Calculated properties

HSE06 gives rhombohedral AlLaO₃ (remark: doubtful: the cell is unstable against strain in DFT) an elastic stiffness coefficient c44 of 112.6 GPa, a ν_VRH of 0.298, a longitudinal acoustic velocity (polycrystalline average) of 6.996 km/s, a transverse sound velocity v_t of the polycrystalline aggregate of 3.751 km/s and a θ_D^el of 563.8 K. In the lab, it shows a C44 of 121 GPa (Brillouin scattering and ultrasound).